Simulation summary

In the lab, B2CLuNi2 (I4/mmm) shows a superconducting temperature of 15.5 K, an electron–phonon coupling constant of 1.14 (single crystal, by McMillan's formula, from Tc and the Debye temperature) and a Sommerfeld coefficient of 20.58 mJ/(mol K²) (at low temperatures, by heat capacity in 9 T, on a polycrystal). We ran Eliashberg theory (on r2SCAN's linear response, with PBEsol's spin-orbit correction) on tetragonal B2CLuNi2 (I4/mmm) (spin-orbit: if heavy) and found that its isotropic Eliashberg T_c is 19.9 K, its anisotropic Eliashberg T_c (r2SCAN, with any spin-orbit correction) is 22.5 K, its λ_e-ph is 1.18, its Allen-Dynes logarithmic average frequency ω_ln (r2SCAN, any SOC correction included) is 22.7 meV, its γ (r2SCAN, with SOC correction if any) is 17.99 mJ/(mol K²) and its r2SCAN London penetration depth λ_L in the clean limit, including any SOC correction is 62 nm. When cubic Dy6Mn23 (Fm-3m) is calculated with r²SCAN, the ΔE_hull is 0.0 meV/atom, the total DOS at the Fermi energy is 0.43 per eV per atom, the unrenormalised electronic heat capacity coefficient is 29.6 mJ/(mol K²), the theoretical density is 7.23 g cm⁻³ and the M_tot (excl. 4f) is 34.89 μB per formula unit.